First-principles data

BaErCuS3 (Cmcm) by r2SCAN meta-GGA => heat capacity Cv at 50 K 47.4 J/(mol K), heat capacity Cv at 100 K 93.6 J/(mol K), heat capacity Cv at 200 K 129.6 J/(mol K), heat capacity Cv at 298 K 139.8 J/(mol K), heat capacity Cv at 600 K 147.0 J/(mol K), heat capacity Cv at 1000 K 148.8 J/(mol K)
ZnCoGeO4 (P4122) by r²SCAN+U => heat capacity Cv at 50 K 14.0 J/(mol K), heat capacity Cv at 100 K 46.9 J/(mol K), heat capacity Cv at 200 K 100.8 J/(mol K), heat capacity Cv at 298 K 130.9 J/(mol K), heat capacity Cv at 600 K 161.0 J/(mol K), heat capacity Cv at 1000 K 169.4 J/(mol K)
Mn(H2SO4)2(HSO4)2 (P21/c) by r²SCAN+U+rVV10 => heat capacity Cv at 50 K 89 J/(mol K), heat capacity Cv at 100 K 167 J/(mol K), heat capacity Cv at 200 K 275 J/(mol K), heat capacity Cv at 298 K 356 J/(mol K), heat capacity Cv at 600 K 508 J/(mol K), heat capacity Cv at 1000 K 586 J/(mol K)
Mg14CoMnO16 (P4/mmm) by r²SCAN+U => heat capacity Cv at 50 K 19 J/(mol K), heat capacity Cv at 100 K 147 J/(mol K), heat capacity Cv at 200 K 445 J/(mol K), heat capacity Cv at 298 K 598 J/(mol K), heat capacity Cv at 600 K 739 J/(mol K), heat capacity Cv at 1000 K 778 J/(mol K)
YRh3Si2 (Imma) by r2SCAN meta-GGA => heat capacity Cv at 50 K 33.6 J/(mol K), heat capacity Cv at 100 K 77.4 J/(mol K), heat capacity Cv at 200 K 119.4 J/(mol K), heat capacity Cv at 298 K 134.4 J/(mol K), heat capacity Cv at 600 K 145.2 J/(mol K), heat capacity Cv at 1000 K 148.2 J/(mol K)
Sr4Ca3MnO8 (R-3m) by r²SCAN+U => heat capacity Cv at 50 K 62 J/(mol K), heat capacity Cv at 100 K 173 J/(mol K), heat capacity Cv at 200 K 302 J/(mol K), heat capacity Cv at 298 K 349 J/(mol K), heat capacity Cv at 600 K 386 J/(mol K), heat capacity Cv at 1000 K 394 J/(mol K)
A-type Y2O3 (P-3m1) by r2SCAN meta-GGA => heat capacity Cv at 50 K 15.0 J/(mol K), heat capacity Cv at 100 K 43.5 J/(mol K), heat capacity Cv at 200 K 82.0 J/(mol K), heat capacity Cv at 298 K 100.5 J/(mol K), heat capacity Cv at 600 K 117.5 J/(mol K), heat capacity Cv at 1000 K 122.0 J/(mol K); vs expt.: Y2O3 (Ia-3): heat capacity = 103 J/(mol K)
W6PCl17 (C2) by r²SCAN+U+rVV10 => heat capacity Cv at 50 K 166 J/(mol K), heat capacity Cv at 100 K 334 J/(mol K), heat capacity Cv at 200 K 494 J/(mol K), heat capacity Cv at 298 K 547 J/(mol K), heat capacity Cv at 600 K 586 J/(mol K), heat capacity Cv at 1000 K 593 J/(mol K)
lithium tetrachloroaluminate (LiAlCl4) (P21/c) by r2SCAN meta-GGA => heat capacity Cv at 50 K 49.2 J/(mol K), heat capacity Cv at 100 K 87.0 J/(mol K), heat capacity Cv at 200 K 120.6 J/(mol K), heat capacity Cv at 298 K 133.8 J/(mol K), heat capacity Cv at 600 K 145.2 J/(mol K), heat capacity Cv at 1000 K 148.2 J/(mol K)
SrIr2O6 (P-31m) by r2SCAN meta-GGA => heat capacity Cv at 50 K 32.4 J/(mol K), heat capacity Cv at 100 K 72.9 J/(mol K), heat capacity Cv at 200 K 134.1 J/(mol K), heat capacity Cv at 298 K 170.1 J/(mol K), heat capacity Cv at 600 K 207.9 J/(mol K), heat capacity Cv at 1000 K 217.8 J/(mol K)
CrZrSnO6 (P42nm) by r²SCAN+U => heat capacity Cv at 50 K 18.0 J/(mol K), heat capacity Cv at 100 K 61.2 J/(mol K), heat capacity Cv at 200 K 131.4 J/(mol K), heat capacity Cv at 298 K 169.2 J/(mol K), heat capacity Cv at 600 K 207.0 J/(mol K), heat capacity Cv at 1000 K 217.8 J/(mol K)
Sc2AlVO6 (R3) by r²SCAN+U => heat capacity Cv at 50 K 11 J/(mol K), heat capacity Cv at 100 K 52 J/(mol K), heat capacity Cv at 200 K 137 J/(mol K), heat capacity Cv at 298 K 183 J/(mol K), heat capacity Cv at 600 K 229 J/(mol K), heat capacity Cv at 1000 K 242 J/(mol K)
cesium tetrathiotungstate (Cs2WS4) (Pnma) by r²SCAN+rVV10 => heat capacity Cv at 50 K 81.9 J/(mol K), heat capacity Cv at 100 K 118.3 J/(mol K), heat capacity Cv at 200 K 147.7 J/(mol K), heat capacity Cv at 298 K 159.6 J/(mol K), heat capacity Cv at 600 K 170.1 J/(mol K), heat capacity Cv at 1000 K 172.9 J/(mol K)
YAgSeS (Cmm2) by r2SCAN meta-GGA => heat capacity Cv at 50 K 38.8 J/(mol K), heat capacity Cv at 100 K 70.4 J/(mol K), heat capacity Cv at 200 K 90.0 J/(mol K), heat capacity Cv at 298 K 95.2 J/(mol K), heat capacity Cv at 600 K 98.4 J/(mol K), heat capacity Cv at 1000 K 99.2 J/(mol K)
CaLaAlO4 (I4mm) by r2SCAN meta-GGA => heat capacity Cv at 50 K 18.2 J/(mol K), heat capacity Cv at 100 K 56.7 J/(mol K), heat capacity Cv at 200 K 109.2 J/(mol K), heat capacity Cv at 298 K 135.8 J/(mol K), heat capacity Cv at 600 K 162.4 J/(mol K), heat capacity Cv at 1000 K 170.1 J/(mol K)
LaNiSi (I41md) by r2SCAN meta-GGA => heat capacity Cv at 50 K 24.3 J/(mol K), heat capacity Cv at 100 K 48.6 J/(mol K), heat capacity Cv at 200 K 65.4 J/(mol K), heat capacity Cv at 298 K 70.2 J/(mol K), heat capacity Cv at 600 K 73.8 J/(mol K), heat capacity Cv at 1000 K 74.4 J/(mol K)
Mg2HgS3 (Fdd2) by r2SCAN meta-GGA => heat capacity Cv at 50 K 38.4 J/(mol K), heat capacity Cv at 100 K 76.2 J/(mol K), heat capacity Cv at 200 K 119.4 J/(mol K), heat capacity Cv at 298 K 134.4 J/(mol K), heat capacity Cv at 600 K 145.8 J/(mol K), heat capacity Cv at 1000 K 148.2 J/(mol K)
Cs2YbCl4 (I4/mmm) by r²SCAN+rVV10 => heat capacity Cv at 50 K 101.5 J/(mol K), heat capacity Cv at 100 K 142.1 J/(mol K), heat capacity Cv at 200 K 163.8 J/(mol K), heat capacity Cv at 298 K 169.4 J/(mol K), heat capacity Cv at 600 K 173.6 J/(mol K), heat capacity Cv at 1000 K 174.3 J/(mol K)
tin selenide (SnSe) (P21/m) by r²SCAN+rVV10 => heat capacity Cv at 50 K 26.8 J/(mol K), heat capacity Cv at 100 K 41.0 J/(mol K), heat capacity Cv at 200 K 47.4 J/(mol K), heat capacity Cv at 298 K 48.8 J/(mol K), heat capacity Cv at 600 K 49.6 J/(mol K), heat capacity Cv at 1000 K 49.8 J/(mol K); vs expt.: SnSe (orthorhombic, Pnma): heat capacity = 12.7 cal/(mol K) (300 K)
manganese dioxide (MnO2) (P42/m) by r²SCAN+U => heat capacity Cv at 50 K 3.0 J/(mol K), heat capacity Cv at 100 K 12.3 J/(mol K), heat capacity Cv at 200 K 35.4 J/(mol K), heat capacity Cv at 298 K 50.7 J/(mol K), heat capacity Cv at 600 K 67.2 J/(mol K), heat capacity Cv at 1000 K 72.0 J/(mol K); vs expt.: MnO2 (β, P42/mnm): heat capacity = 54 J/(mol K) (298 K)
CePO4 (P6222) by r²SCAN+U => heat capacity Cv at 50 K 19.8 J/(mol K), heat capacity Cv at 100 K 48.6 J/(mol K), heat capacity Cv at 200 K 82.2 J/(mol K), heat capacity Cv at 298 K 102.0 J/(mol K), heat capacity Cv at 600 K 130.8 J/(mol K), heat capacity Cv at 1000 K 141.6 J/(mol K); vs expt.: CePO4 (P21/c): heat capacity = 106.4 J/(mol K) (298 K, calorimetry)
gold(I) sulfide (Au2S) (Pn-3m) by r2SCAN meta-GGA => heat capacity Cv at 50 K 37.8 J/(mol K), heat capacity Cv at 100 K 48.9 J/(mol K), heat capacity Cv at 200 K 62.4 J/(mol K), heat capacity Cv at 298 K 68.1 J/(mol K), heat capacity Cv at 600 K 72.9 J/(mol K), heat capacity Cv at 1000 K 74.1 J/(mol K)
calcium phosphide (Ca3P2) (C2/m) by r²SCAN+rVV10 => heat capacity Cv at 50 K 26.5 J/(mol K), heat capacity Cv at 100 K 69.5 J/(mol K), heat capacity Cv at 200 K 105.0 J/(mol K), heat capacity Cv at 298 K 115.0 J/(mol K), heat capacity Cv at 600 K 122.0 J/(mol K), heat capacity Cv at 1000 K 124.0 J/(mol K); vs expt.: Ca3P2 (phase not stated): heat capacity = 27.8 cal/(mol K) (298.15 K)
hexagonal barium iodide (BaI2) by r²SCAN+rVV10 => heat capacity Cv at 50 K 53.4 J/(mol K), heat capacity Cv at 100 K 68.1 J/(mol K), heat capacity Cv at 200 K 73.2 J/(mol K), heat capacity Cv at 298 K 74.1 J/(mol K), heat capacity Cv at 600 K 74.7 J/(mol K), heat capacity Cv at 1000 K 74.7 J/(mol K); vs expt.: BaI2 (Pnma): heat capacity = 77.49 J/(mol K) (298 K, low-temperature calorimetry)
AgZnF3 (R-3) by r2SCAN meta-GGA => heat capacity Cv at 50 K 34.5 J/(mol K), heat capacity Cv at 100 K 67.0 J/(mol K), heat capacity Cv at 200 K 100.5 J/(mol K), heat capacity Cv at 298 K 112.0 J/(mol K), heat capacity Cv at 600 K 121.5 J/(mol K), heat capacity Cv at 1000 K 123.5 J/(mol K)
Ho3CuGeS7 (P63) by r2SCAN meta-GGA => heat capacity Cv at 50 K 78 J/(mol K), heat capacity Cv at 100 K 163 J/(mol K), heat capacity Cv at 200 K 245 J/(mol K), heat capacity Cv at 298 K 271 J/(mol K), heat capacity Cv at 600 K 292 J/(mol K), heat capacity Cv at 1000 K 296 J/(mol K)
tin diselenide (SnSe2) (I-42d) by r²SCAN+rVV10 => heat capacity Cv at 50 K 33.9 J/(mol K), heat capacity Cv at 100 K 53.7 J/(mol K), heat capacity Cv at 200 K 67.5 J/(mol K), heat capacity Cv at 298 K 71.4 J/(mol K), heat capacity Cv at 600 K 73.8 J/(mol K), heat capacity Cv at 1000 K 74.4 J/(mol K); vs expt.: SnSe2 (P-3m1): heat capacity = 76.7 J/(mol K) (298.15 K)
Ta2FePtSn2 (I-42d) by r2SCAN meta-GGA => heat capacity Cv at 50 K 40.8 J/(mol K), heat capacity Cv at 100 K 94.8 J/(mol K), heat capacity Cv at 200 K 131.4 J/(mol K), heat capacity Cv at 298 K 141.0 J/(mol K), heat capacity Cv at 600 K 147.6 J/(mol K), heat capacity Cv at 1000 K 148.8 J/(mol K)
phi-AgIn2 (I4/mcm) by r2SCAN meta-GGA => heat capacity Cv at 50 K 48.9 J/(mol K), heat capacity Cv at 100 K 66.0 J/(mol K), heat capacity Cv at 200 K 72.3 J/(mol K), heat capacity Cv at 298 K 73.8 J/(mol K), heat capacity Cv at 600 K 74.7 J/(mol K), heat capacity Cv at 1000 K 74.7 J/(mol K)
InGaIrO6 (P-31c) by r2SCAN meta-GGA => heat capacity Cv at 50 K 23.4 J/(mol K), heat capacity Cv at 100 K 63.9 J/(mol K), heat capacity Cv at 200 K 128.7 J/(mol K), heat capacity Cv at 298 K 166.5 J/(mol K), heat capacity Cv at 600 K 207.0 J/(mol K), heat capacity Cv at 1000 K 217.8 J/(mol K)
cadmoindite (cadmium indium sulfide) (CdIn2S4) by r2SCAN meta-GGA => heat capacity Cv at 50 K 49.0 J/(mol K), heat capacity Cv at 100 K 100.8 J/(mol K), heat capacity Cv at 200 K 147.0 J/(mol K), heat capacity Cv at 298 K 161.0 J/(mol K), heat capacity Cv at 600 K 170.8 J/(mol K), heat capacity Cv at 1000 K 173.6 J/(mol K); vs expt.: heat capacity = 166.8 J/(mol K) (300 K)
MgCdSn2As4 (I-4) by r²SCAN+rVV10 => heat capacity Cv at 50 K 69.6 J/(mol K), heat capacity Cv at 100 K 129.6 J/(mol K), heat capacity Cv at 200 K 175.2 J/(mol K), heat capacity Cv at 298 K 188.0 J/(mol K), heat capacity Cv at 600 K 196.8 J/(mol K), heat capacity Cv at 1000 K 198.4 J/(mol K)